Simulation summary

Within r2SCAN, rhombohedral LiCrS₂ (R-3m) is found to have a mean atomic volume of 15.9 A^3/atom. Experiment gives LiCrS2 (P-3m1) a volume of 15.57 Å³/atom (diffraction). Ag2ZnSnS4 (I-42m) was studied in r²SCAN+rVV10, where its effective hole mass mh* along the direction of largest mass equals 0.90 m₀, its separation ΔE between the top valence band and the next lower band at the hole band edge equals 0.00 eV, its closest approach in energy of the next band to the lowest conduction band in the vicinity of the CBM equals 2.09 eV, its minimum splitting between the top two valence bands near the VBM equals 0.00 eV and its larger of the average electron and hole effective masses equals 0.86 m₀. monoclinic Na₂MoO₃S (P2₁/m) was studied in HSE06, where its calculated electronic band gap equals 3.95 eV. orthorhombic ordered In₀.₂₅Ga₀.₇₅N (Pmn2₁) was studied in HSE06, where its formation energy per atom equals -0.38 eV/atom.